DFT results

Calculations on LaRuSi2 (P21/m) with r2SCAN yield a constant-volume heat capacity (Cv, 50 K) of 20.0 J/(mol K), a constant-volume heat capacity (Cv, 100 K) of 50.4 J/(mol K), a constant-volume heat capacity (Cv, 200 K) of 80.0 J/(mol K), a constant-volume heat capacity (Cv, 298 K) of 89.6 J/(mol K), a constant-volume heat capacity (Cv, 600 K) of 97.2 J/(mol K) and a constant-volume heat capacity (Cv, 1000 K) of 98.8 J/(mol K).

Calculations on NaBaP₃O₆N₃H₃ (C2/m, No. 12) with r2SCAN yield a constant-volume heat capacity (Cv, 50 K) of 49 J/(mol K), a constant-volume heat capacity (Cv, 100 K) of 109 J/(mol K), a constant-volume heat capacity (Cv, 200 K) of 190 J/(mol K), a constant-volume heat capacity (Cv, 298 K) of 245 J/(mol K), a constant-volume heat capacity (Cv, 600 K) of 333 J/(mol K) and a constant-volume heat capacity (Cv, 1000 K) of 376 J/(mol K).

With r2SCAN+rVV10, we obtain for CsEr₆CI₁₂ (R3̄, No. 148) a constant-volume heat capacity (Cv, 50 K) of 292 J/(mol K), a constant-volume heat capacity (Cv, 100 K) of 418 J/(mol K), a constant-volume heat capacity (Cv, 200 K) of 474 J/(mol K), a constant-volume heat capacity (Cv, 298 K) of 488 J/(mol K), a constant-volume heat capacity (Cv, 600 K) of 496 J/(mol K) and a constant-volume heat capacity (Cv, 1000 K) of 498 J/(mol K).

Calculations on Au₄SnP₁₀ (R3m, No. 160) with r2SCAN yield a constant-volume heat capacity (Cv, 50 K) of 102 J/(mol K), a constant-volume heat capacity (Cv, 100 K) of 182 J/(mol K), a constant-volume heat capacity (Cv, 200 K) of 282 J/(mol K), a constant-volume heat capacity (Cv, 298 K) of 324 J/(mol K), a constant-volume heat capacity (Cv, 600 K) of 360 J/(mol K) and a constant-volume heat capacity (Cv, 1000 K) of 369 J/(mol K).

Calculations on Sr₃Al₂MoO₉ (P3̄m1, No. 164) with r2SCAN yield a constant-volume heat capacity (Cv, 50 K) of 38 J/(mol K), a constant-volume heat capacity (Cv, 100 K) of 114 J/(mol K), a constant-volume heat capacity (Cv, 200 K) of 225 J/(mol K), a constant-volume heat capacity (Cv, 298 K) of 284 J/(mol K), a constant-volume heat capacity (Cv, 600 K) of 346 J/(mol K) and a constant-volume heat capacity (Cv, 1000 K) of 363 J/(mol K).

Calculations on Gd₂ReO₅ (P4/n, No. 85) with r2SCAN yield a constant-volume heat capacity (Cv, 50 K) of 32.0 J/(mol K), a constant-volume heat capacity (Cv, 100 K) of 74.4 J/(mol K), a constant-volume heat capacity (Cv, 200 K) of 131.2 J/(mol K), a constant-volume heat capacity (Cv, 298 K) of 159.2 J/(mol K), a constant-volume heat capacity (Cv, 600 K) of 187.2 J/(mol K) and a constant-volume heat capacity (Cv, 1000 K) of 195.2 J/(mol K).

With r2SCAN, we obtain for MgHgO₂ (R3̄m, No. 166) a constant-volume heat capacity (Cv, 50 K) of 17.6 J/(mol K), a constant-volume heat capacity (Cv, 100 K) of 36.0 J/(mol K), a constant-volume heat capacity (Cv, 200 K) of 64.8 J/(mol K), a constant-volume heat capacity (Cv, 298 K) of 79.6 J/(mol K), a constant-volume heat capacity (Cv, 600 K) of 93.6 J/(mol K) and a constant-volume heat capacity (Cv, 1000 K) of 97.6 J/(mol K).

Calculations on SrMg2WN4 (Pmn21) with r2SCAN yield a constant-volume heat capacity (Cv, 50 K) of 23.2 J/(mol K), a constant-volume heat capacity (Cv, 100 K) of 60.0 J/(mol K), a constant-volume heat capacity (Cv, 200 K) of 116.8 J/(mol K), a constant-volume heat capacity (Cv, 298 K) of 148.0 J/(mol K), a constant-volume heat capacity (Cv, 600 K) of 182.4 J/(mol K) and a constant-volume heat capacity (Cv, 1000 K) of 192.8 J/(mol K).

With r2SCAN, we obtain for YbIn (Pm-3m) a constant-volume heat capacity (Cv, 50 K) of 32.0 J/(mol K), a constant-volume heat capacity (Cv, 100 K) of 44.2 J/(mol K), a constant-volume heat capacity (Cv, 200 K) of 48.4 J/(mol K), a constant-volume heat capacity (Cv, 298 K) of 49.2 J/(mol K), a constant-volume heat capacity (Cv, 600 K) of 49.8 J/(mol K) and a constant-volume heat capacity (Cv, 1000 K) of 49.8 J/(mol K).

With r2SCAN, we obtain for LaNi₂AsN (Cmcm, No. 63) a constant-volume heat capacity (Cv, 50 K) of 26.5 J/(mol K), a constant-volume heat capacity (Cv, 100 K) of 69.0 J/(mol K), a constant-volume heat capacity (Cv, 200 K) of 102.5 J/(mol K), a constant-volume heat capacity (Cv, 298 K) of 113.5 J/(mol K), a constant-volume heat capacity (Cv, 600 K) of 121.5 J/(mol K) and a constant-volume heat capacity (Cv, 1000 K) of 123.5 J/(mol K).

With r2SCAN, we obtain for Ag2InGaS4 (I-4) a constant-volume heat capacity (Cv, 50 K) of 69.6 J/(mol K), a constant-volume heat capacity (Cv, 100 K) of 118.4 J/(mol K), a constant-volume heat capacity (Cv, 200 K) of 167.2 J/(mol K), a constant-volume heat capacity (Cv, 298 K) of 183.2 J/(mol K), a constant-volume heat capacity (Cv, 600 K) of 195.2 J/(mol K) and a constant-volume heat capacity (Cv, 1000 K) of 197.6 J/(mol K).

Calculations on YAgW2O8 (P2/c) with r2SCAN yield a constant-volume heat capacity (Cv, 50 K) of 53 J/(mol K), a constant-volume heat capacity (Cv, 100 K) of 110 J/(mol K), a constant-volume heat capacity (Cv, 200 K) of 186 J/(mol K), a constant-volume heat capacity (Cv, 298 K) of 227 J/(mol K), a constant-volume heat capacity (Cv, 600 K) of 275 J/(mol K) and a constant-volume heat capacity (Cv, 1000 K) of 290 J/(mol K).

With r2SCAN+rVV10, we obtain for Fr₂AgCmCl₆ (Fm3̄m, No. 225) a constant-volume heat capacity (Cv, 50 K) of 1.76 k_B per atom, a constant-volume heat capacity (Cv, 100 K) of 2.42 k_B per atom, a constant-volume heat capacity (Cv, 200 K) of 2.80 k_B per atom, a constant-volume heat capacity (Cv, 298 K) of 2.91 k_B per atom, a constant-volume heat capacity (Cv, 600 K) of 2.97 k_B per atom and a constant-volume heat capacity (Cv, 1000 K) of 2.99 k_B per atom.

With r2SCAN+U, we obtain for Mn2In2O7 (Fd-3m) a constant-volume heat capacity (Cv, 50 K) of 29 J/(mol K), a constant-volume heat capacity (Cv, 100 K) of 77 J/(mol K), a constant-volume heat capacity (Cv, 200 K) of 157 J/(mol K), a constant-volume heat capacity (Cv, 298 K) of 205 J/(mol K), a constant-volume heat capacity (Cv, 600 K) of 253 J/(mol K) and a constant-volume heat capacity (Cv, 1000 K) of 266 J/(mol K).

With r2SCAN, we obtain for B2 ZrRu (Pm-3m) a constant-volume heat capacity (Cv, 50 K) of 10.4 J/(mol K), a constant-volume heat capacity (Cv, 100 K) of 30.6 J/(mol K), a constant-volume heat capacity (Cv, 200 K) of 43.6 J/(mol K), a constant-volume heat capacity (Cv, 298 K) of 47.0 J/(mol K), a constant-volume heat capacity (Cv, 600 K) of 49.2 J/(mol K) and a constant-volume heat capacity (Cv, 1000 K) of 49.6 J/(mol K).

With r2SCAN, we obtain for Mg₃Mo₂Al₁₈ (Fd3̄m, No. 227) a constant-volume heat capacity (Cv, 50 K) of 74 J/(mol K), a constant-volume heat capacity (Cv, 100 K) of 262 J/(mol K), a constant-volume heat capacity (Cv, 200 K) of 451 J/(mol K), a constant-volume heat capacity (Cv, 298 K) of 513 J/(mol K), a constant-volume heat capacity (Cv, 600 K) of 557 J/(mol K) and a constant-volume heat capacity (Cv, 1000 K) of 568 J/(mol K).

Calculations on CsSb₂S₄ (P1̄, No. 2) with r2SCAN+rVV10 yield a constant-volume heat capacity (Cv, 50 K) of 68.6 J/(mol K), a constant-volume heat capacity (Cv, 100 K) of 114.1 J/(mol K), a constant-volume heat capacity (Cv, 200 K) of 151.2 J/(mol K), a constant-volume heat capacity (Cv, 298 K) of 163.1 J/(mol K), a constant-volume heat capacity (Cv, 600 K) of 171.5 J/(mol K) and a constant-volume heat capacity (Cv, 1000 K) of 173.6 J/(mol K).

With r2SCAN, we obtain for RbIO₃ (R3m, No. 160) a constant-volume heat capacity (Cv, 50 K) of 44.0 J/(mol K), a constant-volume heat capacity (Cv, 100 K) of 69.0 J/(mol K), a constant-volume heat capacity (Cv, 200 K) of 91.0 J/(mol K), a constant-volume heat capacity (Cv, 298 K) of 102.5 J/(mol K), a constant-volume heat capacity (Cv, 600 K) of 117.0 J/(mol K) and a constant-volume heat capacity (Cv, 1000 K) of 122.0 J/(mol K).

Calculations on InRhF6 (C2/m) with r2SCAN+rVV10 yield a constant-volume heat capacity (Cv, 50 K) of 35.2 J/(mol K), a constant-volume heat capacity (Cv, 100 K) of 79.2 J/(mol K), a constant-volume heat capacity (Cv, 200 K) of 136.0 J/(mol K), a constant-volume heat capacity (Cv, 298 K) of 163.2 J/(mol K), a constant-volume heat capacity (Cv, 600 K) of 188.8 J/(mol K) and a constant-volume heat capacity (Cv, 1000 K) of 195.2 J/(mol K).

Calculations on auricupride (Cu₃Au) with r2SCAN yield a constant-volume heat capacity (Cv, 50 K) of 34.4 J/(mol K), a constant-volume heat capacity (Cv, 100 K) of 70.4 J/(mol K), a constant-volume heat capacity (Cv, 200 K) of 90.8 J/(mol K), a constant-volume heat capacity (Cv, 298 K) of 95.6 J/(mol K), a constant-volume heat capacity (Cv, 600 K) of 98.8 J/(mol K) and a constant-volume heat capacity (Cv, 1000 K) of 99.2 J/(mol K). Measurements on it find a heat capacity of 24.5 J/(mol K) for Cu0.75Au0.25 (298.15 K, isothermal calorimetry).

With r2SCAN+rVV10, we obtain for gamma-PdCl₂ a constant-volume heat capacity (Cv, 50 K) of 21.0 J/(mol K), a constant-volume heat capacity (Cv, 100 K) of 41.7 J/(mol K), a constant-volume heat capacity (Cv, 200 K) of 61.8 J/(mol K), a constant-volume heat capacity (Cv, 298 K) of 68.4 J/(mol K), a constant-volume heat capacity (Cv, 600 K) of 73.2 J/(mol K) and a constant-volume heat capacity (Cv, 1000 K) of 74.1 J/(mol K). Measurements on PdCl2 (phase not stated) find a heat capacity of 75.3 J/(mol K) (298.15 K).

With r2SCAN, we obtain for CdSiAsP (Cc) a constant-volume heat capacity (Cv, 50 K) of 25.6 J/(mol K), a constant-volume heat capacity (Cv, 100 K) of 50.0 J/(mol K), a constant-volume heat capacity (Cv, 200 K) of 77.2 J/(mol K), a constant-volume heat capacity (Cv, 298 K) of 88.0 J/(mol K), a constant-volume heat capacity (Cv, 600 K) of 96.4 J/(mol K) and a constant-volume heat capacity (Cv, 1000 K) of 98.4 J/(mol K).

Calculations on Tb3FeGaS7 (P63) with r2SCAN yield a constant-volume heat capacity (Cv, 50 K) of 78 J/(mol K), a constant-volume heat capacity (Cv, 100 K) of 168 J/(mol K), a constant-volume heat capacity (Cv, 200 K) of 250 J/(mol K), a constant-volume heat capacity (Cv, 298 K) of 275 J/(mol K), a constant-volume heat capacity (Cv, 600 K) of 293 J/(mol K) and a constant-volume heat capacity (Cv, 1000 K) of 296 J/(mol K).

With r2SCAN+U, we obtain for K2NiF6 (Fm-3m) a constant-volume heat capacity (Cv, 50 K) of 51.3 J/(mol K), a constant-volume heat capacity (Cv, 100 K) of 101.7 J/(mol K), a constant-volume heat capacity (Cv, 200 K) of 158.4 J/(mol K), a constant-volume heat capacity (Cv, 298 K) of 185.4 J/(mol K), a constant-volume heat capacity (Cv, 600 K) of 212.4 J/(mol K) and a constant-volume heat capacity (Cv, 1000 K) of 219.6 J/(mol K).

Calculations on Mg₄Te₃Se (P4̄m2, No. 115) with r2SCAN+rVV10 yield a constant-volume heat capacity (Cv, 50 K) of 70.4 J/(mol K), a constant-volume heat capacity (Cv, 100 K) of 124.8 J/(mol K), a constant-volume heat capacity (Cv, 200 K) of 172.0 J/(mol K), a constant-volume heat capacity (Cv, 298 K) of 186.4 J/(mol K), a constant-volume heat capacity (Cv, 600 K) of 196.0 J/(mol K) and a constant-volume heat capacity (Cv, 1000 K) of 198.4 J/(mol K).

With r2SCAN, we obtain for CuMnZrS₄ (Imma, No. 74) a constant-volume heat capacity (Cv, 50 K) of 42.0 J/(mol K), a constant-volume heat capacity (Cv, 100 K) of 97.3 J/(mol K), a constant-volume heat capacity (Cv, 200 K) of 145.6 J/(mol K), a constant-volume heat capacity (Cv, 298 K) of 160.3 J/(mol K), a constant-volume heat capacity (Cv, 600 K) of 170.8 J/(mol K) and a constant-volume heat capacity (Cv, 1000 K) of 172.9 J/(mol K).

Calculations on SrMg₂MoN₄ (Pmn2₁, No. 31) with r2SCAN yield a constant-volume heat capacity (Cv, 50 K) of 20.8 J/(mol K), a constant-volume heat capacity (Cv, 100 K) of 57.6 J/(mol K), a constant-volume heat capacity (Cv, 200 K) of 116.0 J/(mol K), a constant-volume heat capacity (Cv, 298 K) of 148.0 J/(mol K), a constant-volume heat capacity (Cv, 600 K) of 182.4 J/(mol K) and a constant-volume heat capacity (Cv, 1000 K) of 192.8 J/(mol K).

Calculations on Ba₉Ge₄O (I4/m, No. 87) with r2SCAN yield a constant-volume heat capacity (Cv, 50 K) of 214 J/(mol K), a constant-volume heat capacity (Cv, 100 K) of 298 J/(mol K), a constant-volume heat capacity (Cv, 200 K) of 335 J/(mol K), a constant-volume heat capacity (Cv, 298 K) of 342 J/(mol K), a constant-volume heat capacity (Cv, 600 K) of 347 J/(mol K) and a constant-volume heat capacity (Cv, 1000 K) of 349 J/(mol K).

Calculations on KNH2SO3 (Pbcm) with r2SCAN yield a constant-volume heat capacity (Cv, 50 K) of 33.6 J/(mol K), a constant-volume heat capacity (Cv, 100 K) of 61.6 J/(mol K), a constant-volume heat capacity (Cv, 200 K) of 91.2 J/(mol K), a constant-volume heat capacity (Cv, 298 K) of 112.8 J/(mol K), a constant-volume heat capacity (Cv, 600 K) of 151.2 J/(mol K) and a constant-volume heat capacity (Cv, 1000 K) of 172.0 J/(mol K).

With r2SCAN, we obtain for tetragonal double perovskite Ba₂YTaO₆ a constant-volume heat capacity (Cv, 50 K) of 54 J/(mol K), a constant-volume heat capacity (Cv, 100 K) of 114 J/(mol K), a constant-volume heat capacity (Cv, 200 K) of 178 J/(mol K), a constant-volume heat capacity (Cv, 298 K) of 208 J/(mol K), a constant-volume heat capacity (Cv, 600 K) of 237 J/(mol K) and a constant-volume heat capacity (Cv, 1000 K) of 245 J/(mol K).

With r2SCAN+rVV10, we obtain for TlGaI4 (P21/c) a constant-volume heat capacity (Cv, 50 K) of 100.8 J/(mol K), a constant-volume heat capacity (Cv, 100 K) of 128.4 J/(mol K), a constant-volume heat capacity (Cv, 200 K) of 142.8 J/(mol K), a constant-volume heat capacity (Cv, 298 K) of 146.4 J/(mol K), a constant-volume heat capacity (Cv, 600 K) of 148.8 J/(mol K) and a constant-volume heat capacity (Cv, 1000 K) of 149.4 J/(mol K).

With r2SCAN, we obtain for CaPdPt2O6 (Cmmm) a constant-volume heat capacity (Cv, 50 K) of 23 J/(mol K), a constant-volume heat capacity (Cv, 100 K) of 67 J/(mol K), a constant-volume heat capacity (Cv, 200 K) of 139 J/(mol K), a constant-volume heat capacity (Cv, 298 K) of 183 J/(mol K), a constant-volume heat capacity (Cv, 600 K) of 229 J/(mol K) and a constant-volume heat capacity (Cv, 1000 K) of 242 J/(mol K).